First-principles data

BaAgAlF6 (P312) (at 1.5 GPa) was studied in r²SCAN, where its V/N equals 15.7 Å³ per atom. Within HSEsol, dolomite CaMg(CO₃)₂ (R3̄) is found to have a V/N of 10.4 Å³ per atom. When it is measured, the volume is 10.67 Å³/atom (297 K, diffraction). Ba₁₀Bi₄O₃ (I4/mmm) was studied in r²SCAN, where its V/N equals 34.5 Å³ per atom. Gd(CN₂)F (Pnma) was studied in r²SCAN, where its V/N equals 14.0 Å³ per atom. ZrRh₂ (P6₃/mmc) was studied in HSE, where its V/N equals 15.8 Å³ per atom. Within HSE, CsLaTh₂O₆ (P3̄m1) is found to have a V/N of 17.5 Å³ per atom. Within GAM, BiNiO₃ (R3c) (-1% uniaxial strain along [0001]) is found to have a V/N of 12.2 Å³ per atom. Mn₃CuAl₄ (P4/mmm) was studied in r²SCAN, where its V/N equals 13.6 Å³ per atom. Within r2SCAN+D3(BJ), VSn₂TaTe₈ (P2/m) is found to have a V/N of 29.5 Å³ per atom. BaSr₂In (P4mm) was studied in GGA-PBEsol, where its V/N equals 44.1 Å³ per atom. Ag₇Ge (Fm3̄m) was studied in SOGGA, where its V/N equals 16.4 Å³ per atom. Within r²SCAN, BaMg2Te3 (C2/m) is found to have a V/N of 38.3 Å³ per atom. Within r2SCAN+rVV10, RbCaCdCl5 (C2/c) is found to have a V/N of 30.7 Å³ per atom. Within r²SCAN, Ir₂BrCl₅ (Cm) is found to have a V/N of 24.2 Å³ per atom. Within r2SCANh, Pd₂Si (P6̄2m) is found to have a V/N of 14.0 Å³ per atom. In experiments on Pd2Si (P-62m), the volume is 13.94 Å³/atom (diffraction). SnPbS₂ (Pm) was studied in DFT-LDA, where its V/N equals 23.5 Å³ per atom.